First-principles data

r²SCAN+DMFT at 600 K with a fixed double counting predicts that tetragonal Ti2Co2NiCuIn2 [P4/nmm] (double counting: fixed, bands: r2scan, kelvin: 600) has a relative DMFT spectral weight of the magnetic ions at the poorer gap edge (taken as 0 for no gap or a gap set by a wide band) of 0.00 % and an electronic heat capacity coefficient by DMFT of 34.4 mJ/(mol K²).
r²SCAN gives orthorhombic MgAg14Ga [Amm2] a hull distance of 13 meV/atom, a cohesive energy of the solid of 2.82 eV per atom, a N(EF) of 0.34 per eV per atom, a Sommerfeld parameter γ from the bare DOS at EF of 12.6 mJ/(mol K²) and a calculated density of 9.64 g/cm^3.
r²SCAN gives orthorhombic Sc5MnIr6 [Immm] a hull distance of 20 meV/atom, a cohesive energy of the solid of 6.50 eV per atom, a N(EF) of 0.23 per eV per atom, a Sommerfeld parameter γ from the bare DOS at EF of 6.4 mJ/(mol K²), a calculated density of 12.28 g/cm^3 and a formation energy with SOC of -0.973 eV per atom.
r²SCAN gives Sc6CuAg5 [Immm] a hull distance of 8 meV/atom, a cohesive energy of the solid of 3.79 eV per atom, a N(EF) of 0.68 per eV per atom, a Sommerfeld parameter γ from the bare DOS at EF of 19.3 mJ/(mol K²) and a calculated density of 6.21 g/cm^3.
PBEsol+DMFT gives rutile-type RuO2 (-2.25% biaxial strain in the (001) plane, other dimensions held) an electronic heat capacity coefficient of 10.587 mJ/(mol K²). In experiments on RuO2 (P42/mnm), the Sommerfeld coefficient is 5.13 mJ/(mol K²) (from 1.1 to 10 K, from the heat capacity, on a single crystal).
r²SCAN predicts that cubic Co10SnB3 [Fm-3m] has a hull distance of 81 meV/atom, a cohesive energy of the solid of 4.98 eV per atom, a N(EF) of 0.95 per eV per atom, a Sommerfeld parameter γ from the bare DOS at EF of 31.5 mJ/(mol K²), a calculated density of 8.59 g/cm^3 and a formation energy with SOC of -0.042 eV per atom.
r²SCAN gives orthorhombic GdPS [Pnma] a S_vib at 50 K of 7.5 J/(mol K), a S_vib at 100 K of 26.4 J/(mol K), a S_vib at 200 K of 61.5 J/(mol K), a S_vib at 298 K of 87.3 J/(mol K), a S_vib at 600 K of 137.1 J/(mol K) and a S_vib at 1000 K of 174.6 J/(mol K).
PBEsol+DMFT gives tetragonal W3ZrTi2N6 [P4/mmm] an electronic heat capacity coefficient of 15.04 mJ/(mol K²).
PET-OMAD-S (machine-learned potential) predicts that hexagonal BaAgSb [P-6m2] has a lowest optical phonon frequency at Γ (imaginary shown as negative) of 57.49 cm⁻¹, an αV/3 (300 K) of 19.61 ×10⁻⁶ K⁻¹, a basal-plane linear expansion coefficient α⊥ at 300 K of 12.72 ×10⁻⁶ K⁻¹, an αc at 300 K of 33.37 ×10⁻⁶ K⁻¹, a Grüneisen parameter at 300 K of 1.754 and a CP(T = 300 K) of 75.81 J/(mol K).
PBEsol+DMFT gives tetragonal CaLa2YRu [P4/mmm] an electronic heat capacity coefficient of 12.005 mJ/(mol K²).
r²SCAN predicts that FeZr2S4 [Cm] has a S_vib at 50 K of 12.6 J/(mol K), a S_vib at 100 K of 50.4 J/(mol K), a S_vib at 200 K of 128.1 J/(mol K), a S_vib at 298 K of 186.9 J/(mol K), a S_vib at 600 K of 301.7 J/(mol K) and a S_vib at 1000 K of 389.2 J/(mol K).
PBEsol+DMFT gives orthorhombic MgRuIrSn [Imm2] an electronic heat capacity coefficient of 3.112 mJ/(mol K²).
PBEsol+DMFT predicts that TiHfAu [P-3m1] has an electronic heat capacity coefficient of 9.207 mJ/(mol K²).
r²SCAN+rVV10 predicts that Ba6SbTe2I3 [C2/m] has a hull distance of 0.0 meV/atom, a cohesive energy of the solid of 3.95 eV per atom, a N(EF) of 0.38 per eV per atom, a Sommerfeld parameter γ from the bare DOS at EF of 10.8 mJ/(mol K²), a calculated density of 5.08 g/cm^3 and a formation energy with SOC of -1.812 eV per atom.
r²SCAN predicts that hexagonal TaCoGa [P-62m] has a hull distance of 54 meV/atom, a cohesive energy of the solid of 5.47 eV per atom, a N(EF) of 0.07 per eV per atom, a Sommerfeld parameter γ from the bare DOS at EF of 0.51 mJ/(mol K²), a calculated density of 12.25 g/cm^3 and a formation energy with SOC of -0.301 eV per atom.
r²SCAN predicts that monoclinic Rb5Hg2F12 [C2/m] has a hull distance of 72 meV/atom, a cohesive energy of the solid of 2.90 eV per atom, a N(EF) of 0.20 per eV per atom, a Sommerfeld parameter γ from the bare DOS at EF of 8.9 mJ/(mol K²), a calculated density of 4.55 g/cm^3 and a formation energy with SOC of -2.101 eV per atom.
r²SCAN gives tetragonal ZrPtIn5 [P4/mmm] a hull distance of 85 meV/atom, a cohesive energy of the solid of 3.70 eV per atom, a N(EF) of 0.40 per eV per atom, a Sommerfeld parameter γ from the bare DOS at EF of 6.58 mJ/(mol K²), a calculated density of 9.19 g/cm^3 and a formation energy with SOC of -0.362 eV per atom.
r²SCAN gives rhombohedral Sr2Ir3Ge [R-3m] a hull distance of 115 meV/atom, a cohesive energy of the solid of 5.22 eV per atom, a N(EF) of 0.53 per eV per atom, a Sommerfeld parameter γ from the bare DOS at EF of 7.50 mJ/(mol K²), a calculated density of 11.98 g/cm^3 and a formation energy with SOC of -0.395 eV per atom.
r²SCAN gives GaAlN2 [I-42d] a constant-volume heat capacity at 50 K of 4.4 J/(mol K), a constant-volume heat capacity at 100 K of 18.4 J/(mol K), a constant-volume heat capacity at 200 K of 45.2 J/(mol K), a constant-volume heat capacity at 298 K of 64.4 J/(mol K), a constant-volume heat capacity at 600 K of 88.0 J/(mol K) and a constant-volume heat capacity at 1000 K of 95.2 J/(mol K).
r²SCAN gives monoclinic Sc4Nb2In3C3 [C2/c] a hull distance of 10 meV/atom, a cohesive energy of the solid of 5.60 eV per atom, a N(EF) of 0.49 per eV per atom, a Sommerfeld parameter γ from the bare DOS at EF of 13.9 mJ/(mol K²) and a calculated density of 5.94 g/cm^3.
PBEsol+DMFT gives hexagonal V2NAs [P6_3/mmc] an electronic heat capacity coefficient of 11.336 mJ/(mol K²).
r²SCAN gives BaScZn2 [P4/mmm] a hull distance of 96 meV/atom, a cohesive energy of the solid of 2.47 eV per atom, a N(EF) of 0.60 per eV per atom, a Sommerfeld parameter γ from the bare DOS at EF of 5.68 mJ/(mol K²) and a calculated density of 5.29 g/cm^3.
r²SCAN predicts that orthorhombic Pt2MnSi [Cmcm] has a hull distance of 2 meV/atom, a cohesive energy of the solid of 5.54 eV per atom, a N(EF) of 0.23 per eV per atom, a Sommerfeld parameter γ from the bare DOS at EF of 2.12 mJ/(mol K²), a calculated density of 13.17 g/cm^3 and a formation energy with SOC of -0.701 eV per atom.
r²SCAN predicts that tetragonal Cs2MgH4 [I4/mmm] has a S_vib at 50 K of 30.1 J/(mol K), a S_vib at 100 K of 65.8 J/(mol K), a S_vib at 200 K of 115.5 J/(mol K), a S_vib at 298 K of 154.0 J/(mol K), a S_vib at 600 K of 245.0 J/(mol K) and a S_vib at 1000 K of 325.5 J/(mol K).